DFT results

When AlPd5Zn2 [I4/mmm, no. 139] is calculated with r²SCAN, the volume per atom is 14.2 Å³ per atom. We ran r²SCAN+U on Ca2FeAl2HSi4BO16 [P-1] and found that its B/G is 1.75, its longitudinal sound velocity v_L is 8.09 km s⁻¹, its sound velocity v_T (shear mode) is 4.61 km s⁻¹, its average speed of sound is 5.12 km s⁻¹, its Debye characteristic temperature is 696 K and its minimal lattice thermal conductivity (k_min) is 2.0 W/mK. When aluminum magnesium silicon boron oxide glass (Mg/(Al+Mg+Si+B) = 0.24, Si/(Al+Mg+Si+B) = 0.17, B/(Al+Mg+Si+B) = 0.05) is calculated with r²SCAN+rVV10 (remark: a learned potential made the glass), the specific mass is 2.92 g/cm3. We ran r²SCAN+U+rVV10 on Cl5MoTl [P-1, no. 2] and found that its hole mass m_h at 2° off the b-axis is 0.77 m_0, its hole effective mass at 26° from the a axis is 4.1 m_0 and its hole effective mass at 4° from [10−1] is 9.1 m_0. When FeNi5As [P4/mmm] is calculated with r²SCAN, the volume per atom is 11.9 Å³ per atom. When YbAl2As2O7 [R32] is calculated with r²SCAN shifted to the HSE06 gap, the calculated optical absorption onset relative to E_g is 0.01 eV, the direct absorption onset at α = 10 μm⁻¹ is 2.33 eV, the coefficient of direct absorption for 589 nm light is 0.00 per μm and the theoretical maximum power conversion efficiency of a 0.5 μm thick solar cell from direct absorption is 16.7 %. We ran r²SCAN+rVV10 with HSE06 band edges on a missing S atom (VS) in δ-GeS2 (crystallographic site 16d, x/a = 0, y/b = 0.25, z/c = 0.01) (remark: further charges may be stable) and found that its zero-phonon line for hole capture in charge state -1 is 2.43 eV, its relaxation energy E_rel (hole capture, initial charge -1) is 0.47 eV, its average phonon energy for hole capture in charge state -1 is 28 meV, its lower bound on the HR factor for hole capture at charge -1 is 16.5, its classical barrier height E_b for nonradiative h⁺ capture at q = -1 is 2.06 eV and its emission peak energy for radiative hole capture in charge state -1 is 1.96 eV. We ran r²SCAN with HSE06 band edges on a substitutional F impurity at the O site (F_O) in ILaO9V2 [Pbcm, no. 57] (4d position, fractional coordinates 0.48, 1.0, 0.25) and found that its unpaired electron count at charge +1 is 0.00, its unpaired electron count at charge 0 is 1 and its unpaired electron count at charge -1 is 0.00. When CaBe2N2 [I4/mcm] is calculated with r²SCAN, the average linear thermal expansion coefficient at 300 K is 10.6 ×10⁻⁶ K⁻¹, the direction-averaged linear thermal expansivity at 300 K from a full quasi-harmonic calculation is 11.3 ×10⁻⁶ K⁻¹, the thermodynamic Gruneisen parameter (300 K) is 1.27, the thermal pressure slope α_V·K_T at 300 K is 3.1 MPa/K, the zero-point volume expansion is 1.12 % of volume and the equilibrium volume at 300 K is 10.66 Å³ per atom. Experiment gives it a volume of 10.64 Å³/atom (diffraction). We ran r²SCAN on ZrSiO4 [I41/amd] and found that its elongation of the equilibrium crystal habit is 1.44, its flatness of the Wulff construction is 1, its Wulff area fraction of the main facet family is 54 %, its weighted surface energy γ̄ (Wulff shape) is 1.31 J/m^2, its 5 nm particle formation energy is -3.301 eV/atom and its Wulff crystal sphericity is 0.89. We ran r²SCAN+rVV10 on ordered Cs2Rb0.5Na0.5Sb [P-6m2, no. 187] and found that its effective mass of electrons is 0.20 m_0. We ran r²SCAN shifted to the HSE06 gap on AgKO [I4/mmm, no. 139] and found that its long-wavelength limit of the optical refractive index n_∞ is 1.93, its ion-clamped dielectric constant is 3.72, its refractive index at a wavelength of 589 nm is 2.02, its long-wavelength birefringence is 0.156, its Δn at 589 nm is 0.196 and its Abbe number is 13. When rock-salt GaTe [Fm-3m, no. 225] is calculated with r²SCAN, the N(E_F) including spin-orbit coupling is 0.38 per eV per atom. We ran r²SCAN+rVV10 on CuPaTe3Tl [Cmcm, no. 63] and found that its formation energy relative to the convex hull is 0.0 meV per atom, its cohesion energy is 4.16 eV/atom, its volumetric mass density is 7.85 g/cm3 and its formation energy per atom including spin-orbit coupling is -0.656 eV/atom. When Co2CuO4 [I4_1/amd, no. 141] is calculated with r²SCAN+U, the incompressibility is 213 GPa. When BaGa2Ge2 [Cmcm, no. 63] is calculated with r²SCAN, the plasma frequency ω_p is 2.15 eV, the root-mean-square Fermi velocity is 6.20 ×10⁵ m/s, the bulk resistivity × electron mean free path is 69.8 ×10⁻¹⁶ Ω m², the lowest plasma frequency ω_p is 1.69 eV, the maximum plasma energy ħω_p is 2.46 eV and the ρ × λ (best axis) is 58.2 ×10⁻¹⁶ Ω m².